Simulation summary

Compound & Symmetry & Case & experiment & Functional & Remark & Result \\
\hline
PbNb8O21 & P2/c, No. 13 & (10-1) slab & - & r²SCAN & - & γ_surf 0.81 J m⁻² \\
Ag2CuPSe4 & I-4, No. 82 & - & - & r²SCAN & - & electron effective mass in the ab plane 0.12 m_0; electron effective mass along c 0.11 m_0 \\
Zn2VO4 & Imma, No. 74 & (121) slab & - & r²SCAN & - & γ_surf 1.09 J m⁻² \\
NiTiO3(0001) covered by NiWO4(010) & - & - & - & r2SCAN+rVV10 with HSE06 band edges & - & barrier height for holes going from NiWO4 to NiTiO3 -0.70 eV; barrier height for electrons going from NiTiO3 to NiWO4 -0.98 eV \\
MgNi4CoO8 & P-1, No. 2 & - & - & r2SCAN+U & - & effective valence band density of states (300 K) 4.4e+19 per cm³; VB1–VB2 splitting in the spin channel of the VBM 0.17 eV; splitting between the highest spin-up and highest spin-down valence states 0.12 eV \\
LaAuO & P4/nmm, No. 129 & O vacancy & - & DD-RSH-CAM & The perfect crystal gains by a distortion that a defect or a carrier set off in another calculation, so it is probably unstable at 0 K, and these numbers are for the undistorted form & (+2/+1) double donor level above the valence band 0.33 eV; (+2/+1) double donor level below the conduction band 0.04 eV; (+1/0) donor level above the valence band 0.36 eV; (+1/0) donor level below the conduction band 0.00 eV \\
P-4m2 Ga2AsP(112) [zincblende (110)] on R-3m RbSmO2(10-14) & - & - & - & r2SCAN+rVV10 with HSE06 band edges & 4f levels left out & barrier height for holes going from Ga2AsP to RbSmO2 1.47 eV; barrier height for electrons going from RbSmO2 to Ga2AsP -1.66 eV \\
Ca(VO)2(PO4)2 & Fdd2, No. 43 & - & - & r2SCAN+U and HSE06 & - & static ε_r 12.2 \\
As2OS2 & P-1, No. 2 & - & - & r2SCAN+rVV10 & - & shear modulus 15 GPa; modulus of elasticity 36 GPa \\
TbRh3B & Pm-3m & - & - & r²SCAN & - & lightness (L*) 79; a* 3; CIELAB b* -7; CIELAB chroma 7 \\
In6S7 & P21/m, No. 11 & (101) slab, terminated by half a layer of In, with S beneath, from the bulk band edges & - & r²SCAN & - & surface ionization energy 5.04 eV \\
Y3RhTe & P21/m, No. 11 & - & - & r2SCAN+rVV10 & - & (ρλ)_max (worst transport axis) 43.9 ×10⁻¹⁶ Ω m² \\
Rn & P63/mmc, No. 194 & - & - & r2SCAN+rVV10 & - & m_e* 0.30 m_0 \\
Cd4As2Br3 & Pa-3, No. 205 & - & volume 27.95 Å³/atom (150 K, diffraction) & vdW-DF-cx & - & cell volume per atom 27.8 Å^3/atom \\
Pt6AgAuB2 & P6/mmm & - & - & r²SCAN & - & d_NN(Pt–B) 2.14 angstrom; d_NN(Ag–Au) 2.76 angstrom \\
In3TiSn2O6 & C2/c, No. 15 & - & - & vdW-DF2 & doubtful: it includes the strain energy of another functional's geometry & relative energy vs. the C2/m ordering with 67% heteroatomic pairs -23.19 meV per atom \\